compound & symmetry & system & theory & remark & result & measured \\
\hline
tetragonal TlSe & - & - & r2SCAN+rVV10 & - & a-axis lattice thermal conductivity at 300 K (r2SCAN, phonon BTE) 0.37 W/(m·K); phonon thermal conductivity along b at 300 K from r²SCAN Boltzmann transport calculations 0.37 W/(m·K); κL,c(300 K) from DFT (r2SCAN) + phonon BTE 0.94 W/(m·K); phonon MFP at 50% of cumulative κL at 300 K from the Boltzmann transport equation with r2SCAN 3.6 nm; isotropic average of the lattice thermal conductivity tensor at 300 K without isotopic disorder (phonon Boltzmann equation, r2SCAN meta-GGA) 0.56 W/(m·K); r2SCAN BTE 4ph share of heat-carrying phonon scattering at T = 300 K 33.6 % & thermal conductivity = 0.5 W/(m K) (300 K), thermal conductivity = 0.62 W/(m K) (295 K, less the electrons' part, lattice part) \\
cubic MgHfCu4 & F-43m & - & r²SCAN & - & incompressibility 133 GPa & - \\
orthorhombic GeSb2Te4 & Pbam & electrons & HSE06 + SOC & - & thermopower at 900 K for a doping level of 1e+18 cm⁻³ -58 uV/K; thermopower at 900 K for a doping level of 1e+19 cm⁻³ -150 uV/K; thermopower at 900 K for a doping level of 1e+20 cm⁻³ -220 uV/K; thermopower at 900 K for a doping level of 1e+21 cm⁻³ -91 uV/K & - \\
orthorhombic CdFe2O4 & Imma & - & r²SCAN & - & cell volume per atom 11.6 Å³/atom & - \\
antiperovskite Sr3PN & Pm-3m & - & r2SCAN and r2SCAN+rVV10 & - & optical dielectric constant 7.34; vibrational part of the static dielectric constant 66.2; refr. index 2.71; Δn 0.000; normal-incidence reflectance below the band gap 0.212; electronic polarizability αe 20.6 Å³ per formula unit & - \\
rhombohedral Ba3W2O9 & R-3m & point defect V(Ba), growth environment most conducive to this defect, lattice site 6c (0, 0, 0.21) & r2SCAN with HSE06 band edges & By its imaginary polar vibration the perfect crystal would distort at 0 K, and these numbers are for the undistorted form & E_form at the VBM (q = +1) 2.75 eV; E_form at the VBM (q = -2) 5.99 eV & - \\
tetragonal PdNiSn4 & P4/mmm & - & HISS+SOC & - & calculated electronic band gap 0.00 eV & - \\
trigonal Pd2InSe3 & P-3m1 & - & Boltzmann equation in r2SCAN & - & wave-like tunneling fraction of the lattice thermal conductivity at 300 K calculated with r2SCAN 11.8 %; mean fractional phonon linewidth ⟨Γ/ω⟩ at T = 300 K from r²SCAN 2.6 % & - \\